Simulation summary

Task: estimate the DFT-HSE06 result for Ga3AlPAs3 (Pmm2, orthorhombic) (-3% biaxial strain in the (001) plane).
Answer: theoretical minimum direct energy gap 2.036 eV

Q: What does DFT-HSE06 give for InAl5As3P3 (P3m1, trigonal) (-0.75% uniaxial strain along [11-20])?
A: The theoretical minimum direct energy gap is 2.010 eV, the harmonic mean of the directional hole effective masses is 0.327 m0, the strain energy E_s is 0.477 meV/atom and the σ (uniaxial, tension positive) is -0.896 GPa.

Task: estimate the ωB97X result for C2I4S2 (P21/c, monoclinic).
Answer: theoretical minimum direct energy gap 7.092 eV

Q: What does PBEsol0 give for Rb2TlSbO4 (Imm2)?
A: The theoretical minimum direct energy gap is 4.629 eV.

Task: estimate the DFT-HSE06 result for the MgSO4 (110) surface (I41/amd, tetragonal) (4.7 Å film).
Answer: theoretical minimum direct energy gap 6.863 eV

Task: estimate the HSE06+D3(BJ) result for C28H16N2 (C2/c, monoclinic) (+1.2% shear strain between [010] and [001]).
Answer: theoretical minimum direct energy gap 2.235 eV, harmonic mean of the directional hole effective masses 5.667 m0, strain energy E_s 0.008 meV/atom and σ_shear 0.027 GPa

Q: What does HISS give for Al5P3BiSb (R3m, rhombohedral)?
A: The theoretical minimum direct energy gap is 0.907 eV.

Q: What does DFT-HSE06 give for Ba2GeO4 (Fddd, orthorhombic) (on the lattice of Ba2SiO4)?
A: The theoretical minimum direct energy gap is 5.564 eV.

Q: What does DFT-HSE06 give for NaInSnF6 (P312) (+1% biaxial strain in the (0001) plane, other dimensions held)?
A: The theoretical minimum direct energy gap is 4.725 eV, the strain energy E_s is 0.700 meV/atom and the mean in-plane stress (negative in compression) is 0.565 GPa.

Task: estimate the DFT-HSE06 result for B6P2AsSb3 (P3m1) (-1.6% biaxial strain in the (10-10) plane).
Answer: theoretical minimum direct energy gap 1.022 eV, strain energy E_s 8.553 meV/atom and mean in-plane stress (negative in compression) -5.924 GPa

Q: What does HSEsol give for PbTi3O7 (P21/m, monoclinic) (-1% uniaxial strain along [100])?
A: The theoretical minimum direct energy gap is 3.586 eV.

Q: What does DFT-HSE06 give for the NaAgF2 (100) surface (R-3m, rhombohedral) (13.6 Å film)?
A: The theoretical minimum direct energy gap is 3.761 eV.

Q: What does DD-RSH-CAM give for SrZnO2 (Pnma)?
A: The theoretical minimum direct energy gap is 5.411 eV.
Measurements on SrZnO2 (Pnma) find a band gap of 3.95 eV (nanostructure, optical absorption edge).

Q: What does DFT-HSE06 give for CdZn4S2Te3 (R3m, rhombohedral)?
A: The theoretical minimum direct energy gap is 1.333 eV.

Task: estimate the DD-RSH-CAM result for Ba2SiO4 (I4/mmm, tetragonal).
Answer: theoretical minimum direct energy gap 6.084 eV

Task: estimate the DFT (LDA) result for KLi2F3 (I4/mmm, tetragonal).
Answer: theoretical minimum direct energy gap 7.459 eV

Q: What does DFT-HSE06 give for BaAg2GeSe4 (I-42m) (on the lattice of BaAg2SiSe4)?
A: The theoretical minimum direct energy gap is 1.442 eV.
Experimentally, unstrained BaAg2GeSe4 (I222) has a band gap of 1.57 eV (298 K, diffuse reflectance).

Q: What does TPSSh give for BeHg3S4 (P-43m, cubic)?
A: The theoretical minimum direct energy gap is 1.268 eV.

Task: estimate the evGW0@r²SCAN result for Ga5AlP4Sb2 (Pmm2, orthorhombic).
Answer: theoretical minimum direct energy gap 1.158 eV

Task: estimate the DFT-PBEsol result for CdAlAsSe (R3m).
Answer: theoretical minimum direct energy gap 0.993 eV

Q: What does DFT-HSE06 give for BaLaO6I (P312, trigonal) (on the lattice of BaLuO6I)?
A: The theoretical minimum direct energy gap is 4.074 eV and the harmonic mean of the directional hole effective masses is 1.351 m0.

Task: estimate the DFT-HSE06 result for ScTiNO2 (I212121, orthorhombic).
Answer: theoretical minimum direct energy gap 2.924 eV

Q: What does HSE12s give for CuHg2BS4 (I-4, tetragonal) (+1.5% uniaxial strain along [100])?
A: The theoretical minimum direct energy gap is 1.333 eV.

Q: What does B3LYP give for Mg3ZnO4 (Cmmm, orthorhombic) (-1% biaxial strain in the (001) plane)?
A: The theoretical minimum direct energy gap is 5.883 eV.

Q: What does DFT-PBEsol give for CdHgZn2Te4 (Cm, monoclinic) (-0.5% biaxial strain in the (001) plane)?
A: The theoretical minimum direct energy gap is 0.359 eV.

Task: estimate the DFT-PBEsol result for ZrO2 (P42/nmc) (+1% uniaxial strain along [001]).
Answer: theoretical minimum direct energy gap 4.137 eV
As measured, ZrO2 (tetragonal, P42/nmc) has a smallest direct gap of 5.87 eV (film, nanostructure, 5 nm layers in Al2O3 nanolaminate, Al2O3 absorption subtracted, optical transmission and reflection).

Task: estimate the DFT-r2SCAN result for the ScGaO3 (001) surface (C2/c, monoclinic) (7.9 Å film).
Answer: theoretical minimum direct energy gap 3.761 eV

Q: What does r²SCAN+D3(BJ) give for RbK2P (Fm-3m, cubic)?
A: The theoretical minimum direct energy gap is 1.792 eV.

Q: What does SCAN give for Cu2CdSiTe4 (I-42m, tetragonal) (on the lattice of Cu2ZnSiTe4)?
A: The theoretical minimum direct energy gap is 0.850 eV.

Task: estimate the DFT (LDA) result for o-HfO2 (Pca21, orthorhombic) (-1.5% uniaxial strain along [001]).
Answer: theoretical minimum direct energy gap 4.497 eV
In experiments on unstrained HfO2 (monoclinic, P21/c), the smallest direct gap is 5.61 eV (powder, 300 K, diffuse reflectance).

Q: What does HSE06+D3 give for C2INO (P-1, triclinic)?
A: The theoretical minimum direct energy gap is 3.557 eV.

Q: What does HISS give for SiO2 (Cc, monoclinic) (+1.6% biaxial strain in the (010) plane)?
A: The theoretical minimum direct energy gap is 8.403 eV.
In the lab, unstrained SiO2 (P42/mnm) shows an optical gap of 8.75 eV (single crystal, 290 K, optical absorption threshold).